First-principles data

With r²SCAN, we obtain for ordered W0.5Mo0.5N (P-6m2, no. 187) a calculated density of 12.77 g cm⁻³, a mean NN distance of 2.166 Å, a lattice constant a of 2.842 Å, a lattice parameter c of 11.45 Å and a W-site bond length averaged over the 6 nearest neighbours of 2.174 Å.
Calculations on the thorium rhodium tin antimonide Th3Rh2SnSb2 (P3m1, no. 156) with r²SCAN yield an average volume per atom of 27.4 A^3/atom.
Calculations on NaCl-type lanthanum phosphide (+0.75% uniaxial strain along [001]) with PBEsol yield an average volume per atom of 26.9 A^3/atom. Experimentally, unstrained LaP (Fm-3m) has a volume of 27.18 Å³/atom (diffraction).
Calculations on NbO (Pm-3m) (at 3 GPa) with PBEsol yield a longitudinal sound speed in the polycrystalline material of 8.127 km s⁻¹, a polycrystalline shear wave velocity of 4.639 km s⁻¹ and a Θ_D (elastic) of 668.3 K. As measured, NbO (ordered defect NaCl, Pm-3m) at ambient pressure has a Debye temperature of 657 K (calorimetric, extrapolated to 0 K).